DFT results

## BaAl2F8 (space group I4/mmm, No. 139)
r²SCAN results
volume: 14 Å³/atom

## IrPd (space group P4/mmm, No. 123)
r²SCAN results
volume: 15 Å³/atom

## ZrIn3 (space group I4/mmm)
r²SCAN+rVV10 results
volume: 22 Å³/atom

## Bi3O3(OH)F2 (space group P1, No. 1), treated as non-magnetic
r²SCAN results
volume: 17 Å³/atom

## K4H3(OH) (space group R3m)
rev-vdW-DF2 results
volume: 20 Å³/atom

## Cs4CrO4 (space group C2/c, No. 15)
PBE+U results
volume: 26 Å³/atom

## SmPO4 (space group P6222)
r²SCAN results
volume: 15 Å³/atom
experiment: SmPO4 (P21/c): volume 11.76 Å³/atom (diffraction)

## Cu (space group Fm-3m), at 1.5 GPa
GGA-PBEsol results
volume: 11 Å³/atom
experiment: Cu (Fm-3m) at ambient pressure: volume 11.81 Å³/atom (diffraction)